First-principles data

rev-vdW-DF2 run on Hf3TiSn2 [Fmm2, #42] finished: volume = 21.8 Å³/atom
PBEsol+D3(BJ) run on magnesium metasilicate post-perovskite [Cmcm, #63] finished: volume = 8.1 Å³/atom; vs measured: MgSiO3 (Pbca): volume = 10.42 Å³/atom (diffraction)